| Crystal | Symmetry | System | Method | Result | experimental value |
|---|---|---|---|---|---|
| FeNi3 | P4/nmm | - | PBEsol+SOC | density of states within about 0.4 eV of the Fermi energy 1.319 states/eV per atom; largest on-site spin moment 2.507 Bohr magnetons; maximum absolute local orbital moment 0.056 Bohr magnetons | FeNi3 (Pm-3m): ordered moment = 2.75 μB (for Fe, neutron diffraction) |
| ZrW2N3 | R32 | on the lattice of TiW2N3 | HSE | density of states within about 0.4 eV of the Fermi energy 0.278 states/eV per atom | - |
| Au4In7Pd | P-43m | - | rSCAN | density of states within about 0.4 eV of the Fermi energy 0.398 states/eV per atom | - |
| Cu4MgP2 | P42/mnm | -1.6% biaxial strain in the (001) plane | GGA-PBEsol | density of states within about 0.4 eV of the Fermi energy 0.159 states/eV per atom; total energy per atom referenced to zero strain 3.694 meV atom⁻¹; average of the two in-plane principal stresses (tension taken as positive) -2.853 GPa | - |
| Sr2Zn4InAl3 | P-4m2 | neutral Sr interstitial, 30-atom cell | GGA-PBEsol | density of states within about 0.4 eV of the Fermi energy 0.368 states/eV per atom | - |
| PdNi5 | P-3m1 | Pt substituting for Ni (site 3 of 3), 5% Pt | OFR2 | density of states within about 0.4 eV of the Fermi energy 1.344 states/eV per atom; spin polarization around the Fermi energy -66.50 %; total magnetization of the cell 14.45 Bohr magnetons; largest on-site spin moment 0.757 Bohr magnetons | - |
| LaZnHfAs3 | P21/m | - | HSE | density of states within about 0.4 eV of the Fermi energy 0.084 states/eV per atom | - |
| CuSc4C2Sb | P-6m2 | - | DFT-LDA | density of states within about 0.4 eV of the Fermi energy 0.490 states/eV per atom | - |
| Pt2Te3 | C2/m | Bi atom occupying a Pt lattice site (Bi_Pt) (next to 6 Te), 1 in 12 | r²SCAN | density of states within about 0.4 eV of the Fermi energy 0.366 states/eV per atom | - |
| TaNi2Al2Ge | I4/mmm | - | HSE | density of states within about 0.4 eV of the Fermi energy 0.205 states/eV per atom | - |
| Pt2IrBa6 | R-3 | Ca atom occupying a Ba lattice site (Ca_Ba), 1 in 24 | r²SCAN | density of states within about 0.4 eV of the Fermi energy 0.623 states/eV per atom | - |
| Al9NbTi2 | Fmmm | - | r²SCAN+D3(BJ) | density of states within about 0.4 eV of the Fermi energy 0.330 states/eV per atom | - |
| NbIr3 | Pm-3m | Co substituting for Ir, 4.17% Co | GGA-PBEsol | density of states within about 0.4 eV of the Fermi energy 0.469 states/eV per atom | - |
| Bi6AuPt | C2/m | - | GGA-PBEsol | density of states within about 0.4 eV of the Fermi energy 0.483 states/eV per atom | - |
| Ce2PdIn8 | P4/mmm | +3% uniaxial strain along [100] | mTASK | density of states within about 0.4 eV of the Fermi energy 0.602 states/eV per atom; spin polarization around the Fermi energy 36.96 %; largest on-site spin moment 0.910 Bohr magnetons | - |
| Pd2Pt7AuAg | Cm | +1% biaxial strain in the (010) plane, other dimensions held | r²SCAN-L | density of states within about 0.4 eV of the Fermi energy 1.310 states/eV per atom | - |